{"formula": "orthorhombic La-Al compound La3Al", "sg": "Pmmn", "xc": "r2SCAN", "volume per atom [Å³/atom]": 30.7}
{"formula": "tetragonal calcium platinum arsenide (CaPt3As)", "sg": "P4/nmm", "case": "element: Pt", "xc": "a learned potential, harmonic, on a structure that the potential relaxed and DFT didn't", "MLIP-predicted lowest ω_opt(Γ) (< 0 if imaginary) [cm-1]": 40, "ω_max(Γ) (MLIP, no LO-TO splitting) [cm-1]": 318, "MLIP-predicted frequency of the softest cell-doubling mode (negative for an unstable mode) [cm-1]": 37, "MLIP minimum phonon frequency ω_min (negative if imaginary, otherwise 0) [cm-1]": 0, "highest phonon frequency from a machine-learned interatomic potential [cm-1]": 319, "average vibrational frequency calculated with a machine-learned force field [cm-1]": 142}
{"formula": "tetragonal HfSbTe", "sg": "P4/nmm", "xc": "r2SCAN+D4", "calculated electronic band gap [eV]": 0.00}
{"formula": "aluminium antimonide", "measured": "band gap 1.62 eV (300 K)", "xc": "GW (G₀W₀@PBE)", "calculated electronic band gap [eV]": 1.64}
{"formula": "rutile zinc(II) fluoride", "sg": "P4_2/mnm", "case": "(001) in-plane biaxial strain of +2%", "xc": "PBEsol+D3", "total energy per atom referenced to zero strain [meV per atom]": 3.216, "average in-plane normal stress (+ tensile, − compressive) [GPa]": 2.419}
{"formula": "tetragonal zirconium aluminum silicide (Zr2AlSi2)", "sg": "P4/mbm", "xc": "r2SCAN", "net magnetization [μ_B/atom]": 0.00}
{"formula": "tetragonal silver telluride (Ag3Te2)", "sg": "P4/nmm", "xc": "r2SCAN", "volume per atom [Å³/atom]": 26.2}
{"formula": "monoclinic niobium(IV) oxide", "sg": "C2/m", "measured": "NbO2 (I41/a): volume 11.71 Å³/atom (diffraction)", "xc": "MACE-MPA-0 (machine-learned potential)", "volume per atom [Å³/atom]": 14.0}
{"formula": "cubic potassium thallium chloride (K3TlCl4)", "sg": "Pm-3m", "xc": "HSE06", "calculated direct band gap [eV]": 4.03}
{"formula": "Zn4AlPS4", "sg": "Imm2", "xc": "HSE06", "calculated direct band gap [eV]": 3.20}
{"formula": "tetragonal strontium zirconium oxide (Sr3Zr2O7)", "sg": "I4/mmm", "case": "(001) surface", "xc": "PET-MAD, on a structure that it relaxed and DFT didn't", "E_ads(CO) from MLIP relaxation [eV]": -0.36}
{"formula": "trigonal lithium copper sulfide (Li5Cu9S9)", "sg": "P3m1", "xc": "PBEsol", "crystal density [g/cm3]": 4.33, "N(E_F) [per eV per atom]": 0.48}
{"formula": "w-BN", "sg": "P63mc", "case": "-2% biaxial strain in the (10-10) plane", "xc": "non-SCC DFTB (tight binding)", "lowest Γ-point phonon frequency excluding acoustic modes (imaginary reported as negative) [cm-1]": 474.0}
{"formula": "orthorhombic hafnium vanadium silicide (HfVSi4)", "sg": "Amm2", "case": "cell parameters taken from HfTiSi4", "xc": "PBE", "calculated electronic band gap [eV]": 0.00}
{"formula": "ilmenite-type magnesium metastannate", "sg": "R-3", "measured": "MgSnO3 (phase not stated): optical gap 3.38 eV (film, direct allowed, spray-deposited from 1:1 Mg:Sn solution, annealed at 500 C, Tauc plot)", "xc": "HSE06", "calculated electronic band gap [eV]": 4.51}
{"formula": "rhombohedral lithium scandium telluride (LiScTe2)", "sg": "R3m", "xc": "SevenNet-0 (machine-learned potential)", "volume per atom [Å³/atom]": 34.1}
{"formula": "wurtzite CdO", "sg": "P63mc", "measured": "CdO (Fm-3m): volume 12.95 Å³/atom (diffraction)", "xc": "PBEsol", "volume per atom [Å³/atom]": 16.3}
{"formula": "tetragonal calcium cobalt oxide (Ca3CoO5)", "sg": "P4/ncc", "xc": "r2SCAN+U", "calculated direct band gap [eV]": 1.28}
{"formula": "cubic cesium lithium iridium hydride (Cs2LiIrH6)", "sg": "Fm-3m", "xc": "r2SCAN", "net magnetization [μ_B/atom]": 0.00}
{"formula": "tetragonal CdGa2GeN4", "sg": "I-4", "xc": "PBEsol", "harmonic mean of the directional hole effective masses [mₑ]": 0.294}
{"formula": "cubic titanium(II) hydride", "case": "1.5 GPa", "measured": "TiH2 (Fm-3m) at ambient pressure: volume 7.25 Å³/atom (diffraction)", "xc": "r2SCAN", "volume per atom [Å³/atom]": 7.1}
{"formula": "trigonal magnesium ruthenium hydride (Mg2RuH6)", "sg": "P-3", "xc": "r2SCAN", "net magnetization [μ_B/atom]": 0.00}
{"formula": "Li3H2F", "sg": "P-3m1", "xc": "r2SCAN", "crystal density [g/cm3]": 1.44, "decomposition energy ΔE_d (compound minus competing phases) [meV per atom]": 11, "cohesive energy [eV atom⁻¹]": 3.07}
{"formula": "monoclinic Ta2O4(TeO3)", "sg": "C2", "xc": "r2SCAN", "high-frequency dielectric constant": 5.02}
{"formula": "triclinic KAu(IO3)4", "sg": "P1", "xc": "HSE06", "calculated electronic band gap [eV]": 3.59}
{"formula": "calcite lutetium orthoborate", "sg": "R-3c", "xc": "PBE0@PBE", "calculated direct gap E_g,dir [eV]": 8.296}
{"formula": "rhombohedral Sr-Ca-Y-Fe compound Sr7CaYFe", "sg": "R-3m", "xc": "r2SCAN", "E_form [eV atom⁻¹]": 0.02}
{"formula": "tetragonal beryllium manganese fluoride (BeMnF4)", "sg": "I-4", "xc": "PBE", "calculated electronic band gap [eV]": 3.51}
{"formula": "hexagonal titanium molybdenum nitride (TiMoN2)", "sg": "P-6m2", "xc": "MACE-MPA-0 (machine-learned potential)", "Voigt–Reuss–Hill shear modulus [GPa]": 140.6, "polycrystalline Young's modulus (Hill) [GPa]": 371.5, "elastic stiffness c11 [GPa]": 580.6, "elastic stiffness c12 [GPa]": 240.0, "elastic stiffness c13 [GPa]": 189.9, "elastic stiffness c33 [GPa]": 723.8}
{"formula": "trigonal zinc silicon nitride", "sg": "P3m1", "xc": "PBEsol", "lattice parameter along the a axis [angstrom]": 3.044, "c-axis lattice parameter [angstrom]": 5.210, "crystal density [g/cm3]": 4.825, "average nearest-neighbor distance ⟨d_NN⟩ [angstrom]": 1.781, "minimum first-shell distance around N [angstrom]": 1.654, "maximum first-shell N–neighbour separation r_max [angstrom]": 2.083}
{"formula": "Sn2SeS", "sg": "P4/mmm", "xc": "r2SCAN+rVV10", "E_form [eV atom⁻¹]": -0.42}
{"formula": "trigonal iron cobalt silicide (FeCoSi)", "sg": "P-3m1", "xc": "r2SCAN", "calculated electronic band gap [eV]": 0.00}